Calculated properties

crystal  space group  system  method  remark  volume [Å³/atom]  experiment
Ag4Cl2IBr  I-4  -  PET-OMAD-S+D3(BJ) (machine-learned potential)  -  27.2  -
NaAlSe2  C2/c  (001)-plane biaxial strain: -0.8%  r2SCAN  -  24.8  -
wurtzite InSb  P63mc  -2.4% uniaxial strain along [0001]  r2SCAN  -  34.7  unstrained InSb (F-43m): volume = 33.85 Å³/atom (diffraction)
RhPd5Au3  Imm2  -  PBEsol  -  15.2  -
Ca2CdO3  Immm  -  SevenNet-l3i5 (machine-learned potential)  -  14.0  -
Ca2Cu3Ga4Si  P-4m2  -  r2SCAN  -  17.4  -
ordered CsPt2Ge1.5Si0.5  P-4m2  -  r2SCAN  -  26.2  -
HgCd3Se2Te2  R3m  -  SOGGA  -  30.9  -
NaMgHSe  R-3m  -  r2SCAN  -  20.7  -
PrYbS3  Cmcm  -  r2SCAN  -  23.6  -
PtS  P42/m  -2% biaxial strain in the (100) plane  PET-OMAD-S (machine-learned potential)  -  16.6  unstrained PtS (P42/mmc): volume = 18.36 Å³/atom (diffraction)
Zn2GaSbO6  R3  -  HSE06  -  10.4  -
MnCu3Fe6Al6  C2  (010)-plane biaxial strain: -1%  PBEsol  -  11.4  -
ScGe3As5  P3m1  -  r2SCAN+rVV10  -  22.9  -
Hf2NiGa3  Cm  -  r2SCAN  -  16.1  -
ordered Bi2Se0.5Te2.5  R-3m  -  rVV10  -  35.0  -
CaY2S4  Pnma  -  r2SCAN  -  23.7  -
CrAs2  Pnn2  at p = 10 GPa  r2SCAN  -  16.3  -
MnSnO3  R3c  -  r2SCAN+U  -  11.8  MnSnO3 (R-3): volume = 12.02 Å³/atom (diffraction)
tetragonal KO2  -  -  vdW-DF3-opt2  -  16.3  volume = 18.16 Å³/atom (diffraction)
MnTe  Cmc21  +1.6% [100] uniaxial strain  optB88-vdW+U  -  33.3  unstrained MnTe (P63/mmc): volume = 25.08 Å³/atom (diffraction)
VCrP4  Cm  -  r2SCAN  -  13.1  -
ordered Ge0.6Sn0.4Se0.2Te0.8  Imm2  (001)-plane biaxial strain: +1%  SevenNet-l3i5 (machine-learned potential)  -  29.8  -
Y3Si  Pnma  -  PBEsol  -  26.7  -
ZrB  R-3m  -  r2SCAN  -  13.9  -
NaAsS2  P21/c  -  B3LYP  it relaxed far from the starting structure  25.9  volume = 23.13 Å³/atom (diffraction)
Hf5PdSb3  P63/mcm  -  r2SCAN  -  20.5  -
SbAsO4  I41md  -  PET-OMat-S (machine-learned potential)  -  12.7  SbAsO4 (P21/m): volume = 14.65 Å³/atom (diffraction)
ordered GaSe0.5S0.5  R3m  -0.5% [1-100] uniaxial strain  SevenNet-l3i5+D3(BJ) (machine-learned potential)  -  22.9  -
La3GaO  Pm-3m  -  r2SCAN+rVV10  -  24.8  -
Cu3O2(BO3)  P21/c  -  r2SCAN  -  10.0  -
MgHfIrZn  F-43m  -  r2SCAN  -  16.5  -